Task: give the experimental result for Bi2Se3 (R-3m, rhombohedral, in the basal plane).
Answer: electron mass 0.123 m_e